- GdB3O6 (space group C2/c): r2SCAN shifted to the HSE06 gap absorption threshold for vertical transitions at α = 1 μm⁻¹ 7.58 eV, calculated excess of the optical onset over the energy gap 0.31 eV, absorption threshold for vertical transitions at α = 10 μm⁻¹ 9.63 eV, direct absorption coefficient at 589 nm 0.00 per μm, photovoltaic efficiency limit of a 0.5 μm film from direct optical transitions 0.0 %
- ZrTiGe2O8 (space group I-4), +2.4% (001) biaxial strain: mBJ (remark: doubtful) conduction-band effective mass 4.59 m0
- Mg3Hf2In3 (space group Pmmm): DFT-r2SCAN unscreened intraband plasma energy 4.50 eV, minimum principal-axis bare plasma energy ħω_p,min 4.36 eV, lowest plasmon excitation energy 12.78 eV, solar absorptivity of the opaque material 44 %, visible light transmission (VLT) through a 10 nm film 20 %, bandwidth of hyperbolic dispersion 0.00 eV
- CHN5O2 (space group P21): r2SCAN+rVV10 E_above_hull 677 meV atom⁻¹, cohesive energy 4.30 eV per atom, crystal density 2.00 g/cm3
- HgCoCl4 (space group P-42c): r2SCAN+U+rVV10 Vzz(Co) 0.87 ×10²¹ V/m², cobalt electric field gradient (EFG) asymmetry parameter 0.87, Co quadrupolar coupling constant CQ (absolute value) 8.87 MHz, highest-frequency Co NQR line 1.75 MHz, Vzz(Cl) -12.6 ×10²¹ V/m², chlorine electric field gradient (EFG) asymmetry parameter 0.85
- Zn2SiO4-II, electrons: HSE06 + SOC (PF/τ)_max (300 K) 2.5 ×10¹⁰ W/(m K² s), (PF/τ)_max (600 K) 7.0 ×10¹⁰ W/(m K² s), (PF/τ)_max (900 K) 13 ×10¹⁰ W/(m K² s)
- 2H-GaAs: HSE03 average volume per atom 23.0 Å³ per atom [observed: GaAs (F-43m): volume = 22.59 Å³/atom (diffraction)]
- Bi2O2Te (space group I4/mmm), +0.8% (110) biaxial strain: LDA (VWN) density of states N(E) averaged over approximately EF ± 0.2 eV 0.073 states/eV per atom
- MnAlF5 (space group Immm), +0.8% (100) biaxial strain: DFT (LDA) magnetic moment 0.71 μB/atom
- monoclinic Ga2O3, Al dopant on a Ga site adjacent to the Ga self-interstitial (Al_Ga–Ga_i): DFT-HSE06 (3+/+) CTL above the VBM 3.63 eV, (3+/+) CTL below the CBM 0.55 eV
- Ag2CdSiTe4 (space group I-42m): DFT-PBEsol softest optical mode frequency at q = 0 (negative if unstable) 27.40 1/cm
- Li4Cu2Te3 (space group P-3m1): r2SCAN+D4 formation energy from the elements -0.73 eV per atom
- Y6In2C (space group Fm-3m): DFT-r2SCAN interstitial electron count per f.u. 0.62
- Zr8C5N3(0001) surface (space group R-3m), outermost layer CN (out of CN3), subsurface 4 Zr: DFT-r2SCAN electron work function 5.18 eV
- NpOAt (space group P4/nmm): DFT-HSE06 calculated band gap 2.70 eV
- Pd6In2Te (space group P-62m): DFT-r2SCAN plasma frequency 3.88 eV, √⟨v_F²⟩ 6.49 ×10⁵ m/s, ρ0 × λ 22.7 ×10⁻¹⁶ Ω m², minimum plasma energy ħω_p 3.84 eV, maximum plasma energy ħω_p 3.90 eV, ρλ product along the best axis 22.4 ×10⁻¹⁶ Ω m²
- CoRhTe4 (space group P2/m): r2SCAN+rVV10 real part of the dielectric function at 633 nm 3.1, imaginary part of the dielectric function at 633 nm 20
- Cs3AlTe3 (space group P21/c): diffusion Monte Carlo on cohesion (with LDA's fixed nodes, against r2SCAN+rVV10) diffusion Monte Carlo correction to the cohesive energy -0.01 eV per atom
- Cd2Mg4Se3S3 (space group P1): PET-OMAD-S (machine-learned potential) (remark: without LO-TO splitting) highest Γ-point phonon frequency 337 1/cm
- Rb2KGaSb2 (space group Ibam): r2SCAN+rVV10 minimum Ga–Sb interatomic distance 2.76 Å, minimum K–Sb interatomic distance 3.46 Å, minimum Rb–Sb interatomic distance 3.55 Å
- Zr3PdPt2ZnIn2 (space group Amm2): DFT-r2SCAN (remark: metallic, and in good metals electrons carry most of the heat) ratio of bulk modulus to shear modulus 2.24, vl 4.70 km/s, transverse speed of sound 2.49 km/s, average elastic wave velocity vm 2.78 km/s, Debye temperature θD 311 K, glass limit of κ_lat 0.76 W m-1 K-1
- TaSe2 (space group P63mc): r2SCAN+rVV10 relaxation strain of the exfoliated layer 0.2 %, center-to-center distance between adjacent layers in the bulk 6.38 Å, shortest interlayer contact 3.70 Å
- CaHBr2 (space group C2/m): r2SCAN+rVV10 formation energy from the elements -1.71 eV per atom
- Ti2FeNiPt2Al2 (space group P-4m2): DFT-r2SCAN 11 component of the elastic stiffness tensor in Voigt notation 296 GPa, 12 component of the elastic stiffness tensor in Voigt notation 99.6 GPa, 13 component of the elastic stiffness tensor in Voigt notation 165 GPa, 33 component of the elastic stiffness tensor in Voigt notation 231 GPa, 44 component of the elastic stiffness tensor in Voigt notation 95.8 GPa, 66 component of the elastic stiffness tensor in Voigt notation 33.2 GPa
- TlCoTiS3 (space group P21/m): r2SCAN shifted to the HSE06 gap calculated excess of the optical onset over the energy gap 0.13 eV, absorption threshold for vertical transitions at α = 10 μm⁻¹ 1.72 eV, direct absorption coefficient at 589 nm 26 per μm, photovoltaic efficiency limit of a 0.5 μm film from direct optical transitions 28.3 %
- zinc-blende ZnSe (space group F-43m), Al dopant on a Zn site adjacent to a Se monovacancy (Al_Zn–V_Se): DFT-HSE06 (remark: the host may rearrange around Al_Zn–v_Se(-1)) pair binding energy (Al_Zn^• + V_Se^× + 2 e⁻ → (Al_Zn-V_Se)′, isolated defects minus complex) 0.82 eV
- La2RhCuZn4(100) surface (space group Amm2), outermost layer LaCu, subsurface Zn and, on the other side, outermost layer Zn, subsurface Zn and LaRh: DFT-r2SCAN surface energy γ̄ (mean of top and bottom surfaces) 1.24 J m⁻², mean direction-averaged surface stress (tensile positive) 0.3 N/m
- AgZr2S4 (space group Fd-3m): DFT-r2SCAN average Ag Bader charge 0.49 e, average Zr Bader charge 2.09 e, average S Bader charge -1.17 e
- ordered W0.875Mo0.125Se2 (space group P-6m2), antisite W on the Mo sublattice (W_Mo), at the allowed chemical potentials that minimize its formation energy: r2SCAN+rVV10 with HSE06 band edges formation energy in the 0 charge state with the Fermi level at the valence band maximum 0.02 eV
- Ru4Ga3Ge (space group Pmmm): DFT-r2SCAN minimum Ru–Ge interatomic distance 2.54 Å, minimum Ru–Ga interatomic distance 2.57 Å
- Fe6Ga2N (space group P4/mmm): DFT-r2SCAN average volume per atom 11.6 Å³ per atom
- AgCuGa2Te2Se2 (space group C2), holes: HSE06 + SOC (PF/τ)_max (300 K) 7.4 ×10¹⁰ W/(m K² s), (PF/τ)_max (600 K) 27 ×10¹⁰ W/(m K² s), (PF/τ)_max (900 K) 47 ×10¹⁰ W/(m K² s)